First-principles data

Experiment gives Al2TiO5 (Cmcm) a density of 3.67 g/cm³ (orthorhombic, 298 K). beta-Al2TiO5 (space group Cmcm) was studied in hybrid DFT (HSE06), where its calculated direct band gap equals 5.10 eV, its mass per unit volume equals 3.74 g/cc and its formation energy with respect to competing phases equals 18 meV per atom. Within r2SCAN+rVV10, NaBiGeS4 (space group P4/nnc) is found to have a calculated direct band gap of 1.59 eV. In the lab, Nd2Hf2O7 (Fd-3m) shows a band gap of 5.0 eV (single crystal, ultraviolet absorption). Nd2Hf2O7 (neodymium hafnate) (space group Fd-3m) was studied in hybrid DFT (HSE06) (remark: 4f levels left out), where its calculated direct band gap equals 5.52 eV. NaMnVS3 (space group P-1) was studied in hybrid DFT (HSE06), where its calculated direct band gap equals 1.10 eV. Within hybrid DFT (HSE06), Ac2U2O7 (space group Fd-3m) is found to have a calculated direct band gap of 1.71 eV. Within hybrid DFT (HSE06), Li8Bi2Po (space group Immm) is found to have a calculated direct band gap of 1.12 eV, a calculated energy gap including spin-orbit interaction of 0.54 eV and a calculated direct gap Eg,dir with spin-orbit coupling included of 0.61 eV. As measured, MgIn2S4 (Fd-3m) has a density of 4.132 g/cm³ (spinel, X-ray density). spinel magnesium indium sulfide was studied in HSEsol, where its calculated direct band gap equals 2.68 eV, its mass per unit volume equals 4.14 g/cc and its formation energy with respect to competing phases equals -3 meV per atom. SrGeF6 (strontium hexafluorogermanate) (space group R-3m) was studied in hybrid DFT (HSE06), where its calculated direct band gap equals 8.35 eV and its calculated energy gap including spin-orbit interaction equals 8.36 eV. Cu2Zn(PO4)(OH)3·2H2O (space group P21/c) was studied in DFT (r2SCAN), where its calculated direct band gap equals 1.41 eV. Rb2ScInTe4 (space group I-42m) was studied in hybrid DFT (HSE06), where its calculated direct band gap equals 2.76 eV, its calculated energy gap including spin-orbit interaction equals 2.58 eV and its calculated direct gap Eg,dir with spin-orbit coupling included equals 2.58 eV. ordered Sn0.5Ge0.5O2 (space group P-421m) was studied in hybrid DFT (HSE06), where its calculated direct band gap equals 2.99 eV. BaMgPt2O6 (space group Pnma) was studied in hybrid DFT (HSE06), where its calculated direct band gap equals 2.50 eV.